Calculated properties

HfInTe2 [R-3m] by PET-OMat-S (machine-learned potential) => bulk modulus 24 GPa
Ag2Al2SeS3 [C2] by r2SCAN => bulk modulus 67 GPa
arsenopyrite-type RuSbTe [P21/c] by r2SCAN => bulk modulus 114 GPa
BaGa2O3S [Imm2] by r2SCAN => bulk modulus 70 GPa
F4N2V [P2/m] by r²SCAN+U+rVV10 => bulk modulus 16 GPa
Yb2Ti2O7 [Fd-3m] by r²SCAN+D3 => bulk modulus 208 GPa [experiment: bulk modulus 219 GPa (high-pressure X-ray diffraction)]
NiOSSn [P-1] by r2SCAN => bulk modulus 37 GPa
Ir2PY [I41/amd] by r2SCAN => bulk modulus 199 GPa
F6InZn [R-3] by r2SCAN => bulk modulus 27 GPa
LuTaO4 (lutetium orthotantalate) [Cmc21] by SevenNet-l3i5 (machine-learned potential) => bulk modulus 114 GPa
DyRbTe3Zn [Cmcm] by r²SCAN+rVV10 => bulk modulus 24 GPa
delafossite palladium cobalt oxide [R-3m] by LDA => bulk modulus 257 GPa [experiment: bulk modulus 224 GPa (delafossite, 3rd-order Birch-Murnaghan fit, high-pressure XRD)]
C6H6N2O8U [Pc] by r²SCAN+rVV10 => bulk modulus 25 GPa
Ba4Ni [Pm-3m] by r2SCAN => bulk modulus 13 GPa
Co4Ge6Mn [I-42m] by r2SCAN => bulk modulus 146 GPa
8-manganese tetraphosphide [C2/c] by r2SCAN => bulk modulus 143 GPa